First-principles data

Task: estimate the PBE0 result for K₂Ga₄O₇ [C222₁].
Answer: calculated minimum direct band gap 5.14 eV, calculated SOC-corrected band gap 5.02 eV, density 4.01 g/cm³ and decomposition energy (negative if stable) 50 meV/atom

Task: estimate the HSE result for Ag₂ZnGeTe₄ [I4̄].
Answer: calculated minimum direct band gap 0.90 eV and calculated SOC-corrected band gap 0.68 eV

Task: estimate the r²SCAN+rVV10 result for (C₆H₁₀N₂)Br₂ [P1̄].
Answer: calculated minimum direct band gap 4.05 eV

Experimentally, BiTaO4 (P-1) has a band gap of 2.77 eV (powder, UV-visible diffuse reflectance).
Q: What does HSE give for bismuth tantalate (BiTaO₄) [C2/c]?
A: The calculated minimum direct band gap is 4.20 eV.

Q: What does r²SCAN+rVV10 give for NiScAlS₄ [P2/c]?
A: The calculated minimum direct band gap is 1.07 eV.

Q: What does HSE give for Fe2HfF8 [I-42m]?
A: The calculated minimum direct band gap is 4.19 eV and the calculated SOC-corrected band gap is 4.18 eV.

Q: What does r²SCAN0 give for CaTeF₆ [Fm3̄m]?
A: The calculated minimum direct band gap is 6.77 eV, the density is 2.92 g/cm³ and the decomposition energy (negative if stable) is 135 meV/atom.

Q: What does r²SCAN+rVV10 give for UI4Br [P-1]?
A: The calculated minimum direct band gap is 1.05 eV and the calculated SOC-corrected band gap is 0.86 eV.

Q: What does HSE give for BaSrSi [F4̄3m]?
A: The calculated minimum direct band gap is 0.58 eV and the calculated SOC-corrected band gap is 0.54 eV.

Q: What does HSE give for Cs₂GeI₂Br₂ [I4/mmm]?
A: The calculated minimum direct band gap is 1.31 eV, the calculated SOC-corrected band gap is 1.17 eV and the calculated direct band gap with SOC is 1.17 eV.

Q: What does r²SCAN give for MgTiPd₂Sb₂ [I4̄2d]?
A: The calculated minimum direct band gap is 0.49 eV and the calculated SOC-corrected band gap is 0.48 eV.

Task: estimate the HSE result for SrMnFeAs₂ [I4̄m2].
Answer: calculated minimum direct band gap 0.71 eV

Q: What does r²SCAN+U give for nickel metaphosphate (NiP₂O₆) [C2/c]?
A: The calculated minimum direct band gap is 4.78 eV.

Task: estimate the HSE result for C₂₄H₂₂Cl₂N₄O₆ [P1̄].
Answer: calculated minimum direct band gap 2.41 eV and calculated SOC-corrected band gap 2.40 eV

Task: estimate the r²SCAN+rVV10 result for C₁₂H₁₄I₆N₂ [P1̄].
Answer: calculated minimum direct band gap 1.38 eV and calculated SOC-corrected band gap 1.09 eV

Task: estimate the r²SCAN result for Ag₂ScRuO₅ [P1̄].
Answer: calculated minimum direct band gap 0.72 eV

Q: What does HSE give for Li₂TlMnCl₈ [P1̄]?
A: The calculated minimum direct band gap is 2.11 eV and the calculated SOC-corrected band gap is 1.94 eV.

Task: estimate the HSE result for YBi2O4F [P4/mmm].
Answer: calculated minimum direct band gap 2.54 eV, calculated SOC-corrected band gap 2.17 eV and calculated direct band gap with SOC 2.38 eV

Q: What does r²SCAN0 give for LiSrBO3 [P21/c]?
A: The calculated minimum direct band gap is 7.66 eV.

Q: What does r²SCAN give for Eu(BF₄)₂ [C2/m]?
A: The calculated minimum direct band gap is 2.24 eV.

Q: What does HSE give for PtS₆Br₂ [P1̄]?
A: The calculated minimum direct band gap is 2.40 eV, the calculated SOC-corrected band gap is 2.38 eV and the calculated direct band gap with SOC is 2.38 eV.

Task: estimate the HSE result for Rb3AuH6 [I4/mmm].
Answer: calculated minimum direct band gap 3.21 eV, calculated SOC-corrected band gap 2.33 eV and calculated direct band gap with SOC 3.24 eV

Q: What does r²SCAN+rVV10 give for molybdenum dichloride dioxide (MoO₂Cl₂) [Pmm2]?
A: The calculated minimum direct band gap is 1.77 eV.

Q: What does HSE give for LiAgCeBr₆ [P3̄1c]?
A: The calculated minimum direct band gap is 2.01 eV and the calculated SOC-corrected band gap is 1.90 eV.